First-principles data

With LDA, we obtain for Mg1 O2 Sn1 in R3m (in the unit cell of MgZnO$_2$) a computed band gap of 0.0 eV.
Calculations on K1 La1 O2 in P6$_3$/mmc (pressure: 1.5 GPa) with GGA-PBEsol yield a computed band gap of 1.2 eV.
With HSE, we obtain for Ca1 Li1 N1 in Pnma a computed band gap of 2.4 eV.
With HSE, we obtain for LiSr2PdH5 in P4/mmm a computed band gap of 1.4 eV.
With r²SCAN, we obtain for CsCrTe2 in R3m a computed band gap of 0.8 eV.
With GGA-PBE, we obtain for As1 Cl1 Hg3 S4 in P6$_3$mc a computed band gap of 1.6 eV. In experiments on it, the band gap is 2.41 eV (optical absorption).
Calculations on Cl1 Se2 Tl5 in P4/ncc with HSE yield a computed band gap of 0.7 eV.
Calculations on C2 Ca1 N1 Na1 in Pm with r²SCAN yield a computed band gap of 2.6 eV.
Calculations on BaTeO3 in R3m with HSE yield a computed band gap of 2.2 eV. As measured, BaTeO3 (P21/m) has a band gap of 3.7 eV (powder, diffuse reflectance).
Calculations on ordered LiIn$_{0.5}$Al$_{0.5}$Te$_2$ in I$\bar{4}$ with PBE0@PBE yield a computed band gap of 3.2 eV.
With PW91, we obtain for Cu2 Ru1 in I4/mmm a computed band gap of 0.0 eV.
With PBE+D3, we obtain for wurtzite gallium mononitride a computed band gap of 1.8 eV. In the lab, GaN (P63mc) shows a band gap of 3.4 eV (hexagonal).
With HSE, we obtain for K2PbS2 in P-3m1 a computed band gap of 1.9 eV.
With RPBE+D3(BJ), we obtain for In1 P1 S4 in I$\bar{4}$ a computed band gap of 2.4 eV. In experiments on it, the band gap is 3.44 eV.
Calculations on Cs1 F1 I1 in I4/mmm with HSE yield a computed band gap of 2.8 eV.
With PBE0@PBE, we obtain for Be1 S2 Zn1 in P3m1 (uniaxial [0001] strain of -2%) a computed band gap of 5.0 eV.
With B3PW91, we obtain for rock-salt BaSe in Fm-3m (at 4 GPa) a computed band gap of 3.0 eV. Experiment gives BaSe (Fm-3m) at ambient pressure a band gap of 3.7 eV.
Calculations on Ag3 Au2 Mg1 in R32 with r²SCAN yield a computed band gap of 0.0 eV.
Calculations on α-anhydrous cadmium sulfate with PBE+D3 yield a computed band gap of 3.1 eV.
Calculations on cubic strontium difluoride (pressure: 20 GPa) with GGA-PBE yield a computed band gap of 7.9 eV.
Calculations on Ag2 Sn1 in Fm$\bar{3}$m with r²SCAN yield a computed band gap of 0.0 eV.
Calculations on O8 Se1 Te3 in P$\bar{1}$ with DD-r²SCANH with spin-orbit coupling yield a computed band gap of 4.6 eV.
Calculations on ordered In$_{1.5}$Al$_{0.5}$O$_3$ in R3 with HSE yield a computed band gap of 3.4 eV.
Calculations on α-Sr3(PO4)2 in R-3m with HSE yield a computed band gap of 7.4 eV.